Computed values

According to OFR2, Z phase (NbCrN) (under uniaxial strain of -2% in the [001] direction) has a volume per atom of 10.8 Å3/atom. Experiment gives unstrained NbCrN (P4/nmm) a volume of 11.36 Å³/atom (diffraction).
According to r2SCAN, Hf3Cu8 (Pnma) has a volume per atom of 14.0 Å3/atom. In the lab, Hf3Cu8 (Pnma) shows a volume of 14.31 Å³/atom (diffraction).
According to r2SCAN+rVV10, C6H16Br4CuN2 (#2) has a volume per atom of 11.4 Å3/atom. Experimentally, it has a volume of 11.95 Å³/atom (293 K, diffraction).
According to r2SCAN, NaCl-type CaTe has a volume per atom of 32.6 Å3/atom. In experiments on it, the volume is 31.93 Å³/atom (diffraction).